Computed values

1. CaReF6 in R-3, +2% biaxial strain in the (11-20) plane, other dimensions held: HSEsol (remark: without LO-TO splitting) top zone-centre optical mode 669 cm^-1
2. CrAl₃Ga in R3̄m: SevenNet-0 (machine-learned potential) θD from the mean sound velocity 460.7 K
3. InAlWO₆ in P3̄1c: r2SCAN meta-GGA electron band mass 1.03 m₀
4. CdI2-type SnSe₂, temperature: 300, bands: hse06, carriers: electrons, doping: 19: strained cells' levels (r²SCAN, without spin-orbit coupling) electron deformation potential 2.0 eV
5. layered LiCrO₂ in R3̄m, -0.8% strain applied along the [0001] axis: MACE-MPA-0 (machine-learned potential) (remark: not the ground state) volume per atom 9.2 Å³/atom; vs experiment: unstrained LiCrO2 (R-3m): volume 8.76 Å³/atom (diffraction)
6. AuZnGa₄ in P222: r2SCAN meta-GGA 450 nm reflectance 81 %, 550 nm reflectance 81 %, 633 nm reflectance 82 %, 650 nm reflectance 82 %
7. RbBi in P2₁/c: HSE06 hybrid DFT calculated energy gap 0.82 eV
8. W₂Mo₆Cr in P3̄m1: r2SCAN meta-GGA Cr spin moment magnitude (with SOC) 1.29 Bohr magnetons
9. Sc2InGaO6 in P-3m1: GGA-PBEsol K0 168 GPa
10. BaAg2SnS4 in I222: r2SCAN meta-GGA vibrational Helmholtz energy A_vib at 50 K 28 meV/atom, vibrational Helmholtz energy A_vib at 100 K 21 meV/atom, vibrational Helmholtz energy A_vib at 200 K -4 meV/atom, vibrational Helmholtz energy A_vib at 298 K -40 meV/atom, vibrational Helmholtz energy A_vib at 600 K -192 meV/atom, vibrational Helmholtz energy A_vib at 1000 K -454 meV/atom
11. (101)-oriented Nb₄CuSi surface in P4/mcc: r2SCAN meta-GGA E_vac − EF 4.03 eV
12. Li6Be3(BO3)4 in P-1: r2SCAN meta-GGA modulus of rigidity (G) 56.1 GPa, Young's modulus of elasticity 142 GPa, Poisson's ratio (μ) 0.27, ρ 2.37 g/cm^3, bulk modulus 91.4 GPa, universal anisotropy index (5G_V/GR + KV/KR − 6) 1.7
13. YCo3 in R-3m, (10-11) surface: r2SCAN meta-GGA E_vac − EF 2.87 eV
14. PdP3 in Im-3: r2SCAN meta-GGA plasma energy ħω_p 2.5 eV, RMS Fermi speed 0.28 ×10⁶ m/s, Allen–Dynes logarithmically averaged phonon energy 29 meV, λ-weighted rms phonon frequency √⟨ω²⟩ 36 meV, EPC constant λ × second moment of the phonon energy ⟨ω²⟩ 850 meV², median phonon energy weighted by α²F(ω)/ω 33 meV
15. BaLa4Cu4FeO13 in P4/m, (110) surface, ending in BaFeO over O: r2SCAN meta-GGA E_vac − EF 2.04 eV
16. VSb₃Se₈ in R3̄m, 600 K: r²SCAN+rVV10 median group velocity of heat-carrying phonons along the direction of lowest thermal conductivity 1.2 km s⁻¹, median lifetime of heat-carrying phonons along the direction of lowest thermal conductivity 32 ps
17. LaPt₄Ga in P6̄m2: r2SCAN meta-GGA volume per atom 18.6 Å³/atom
18. ordered CdTe₀.₇₅Se₀.₂₅ in P4̄3m: HSE06@PBE calculated energy gap 1.24 eV
19. Na₄TlCe₃S₈ in R3̄m: r2SCAN meta-GGA density of states at the Fermi energy 0.98 per eV per atom
20. SrNi2Ge in Pmmn: r2SCAN meta-GGA modulus of rigidity (G) 30.8 GPa, Young's modulus of elasticity 80.9 GPa, Poisson's ratio (μ) 0.31, ρ 6.05 g/cm^3, bulk modulus 70.4 GPa, universal anisotropy index (5G_V/GR + KV/KR − 6) 2.1
21. RbZn(HSeO₃)₂Cl in P2/c, free holes: r²SCAN+SOC (remark: The holes are so heavy that they may hop rather than move in bands, which the calculation assumes) highest power factor normalised by the relaxation time at 300 K 9.1 ×10¹⁰ W/(m K² s), highest power factor normalised by the relaxation time at 600 K 11 ×10¹⁰ W/(m K² s), highest power factor normalised by the relaxation time at 900 K 11 ×10¹⁰ W/(m K² s)
22. Bi4Sb2S3 in P-3m1: r²SCAN+D3(BJ) directionally averaged hole effective mass (harmonic mean) 0.212 m₀
23. CdAlSbSe in R3m: PET-OMAD-S (machine-learned potential) (remark: without LO-TO splitting) top zone-centre optical mode 336 cm^-1
24. Ge₄O₂SBr₂ in C2/m: MACE-MPA-0 (machine-learned potential) minimum optical phonon frequency ω_min at the Γ point (imaginary modes negative) -103.3 cm^-1